Calculated properties

r2SCAN with HSE06 band edges run on Mg6SnO8 (Fm-3m), Sn on Mg's site (remark: further charges may be stable; The perfect crystal gains by a distortion that a defect or a carrier set off in another calculation, so it is probably unstable at 0 K, and these numbers are for the undistorted form) finished: emission linewidth at 300 K for hole capture by the 0 charge state = 0.78 eV
r2SCAN+U run on VCrO4 (P21) finished: b-axis electron effective mass = 2.5 mₑ, electron m* at 19° relative to the c axis = 3.3 mₑ, me* at 19° from the (100) plane normal = 6.7 mₑ
r2SCAN with HSE06 band edges run on Ga2SrAs2 (P2/m), S substituting for As (S_As), Wyckoff 2n, x = 0.24, y = 0.5, z = 0.02, optimum growth conditions for this defect to form (remark: further charges may be stable) finished: defect formation energy ΔHD,q (q = +1, EF = EV) = 1.31 eV, defect formation energy ΔHD,q (q = -1, EF = EV) = 2.82 eV
r2SCAN+rVV10 run on AlAgS2 (R3m) finished: V/N = 18.2 Å3/atom [measured: AlAgS2 (P3m1): volume = 18.14 Å³/atom (diffraction)]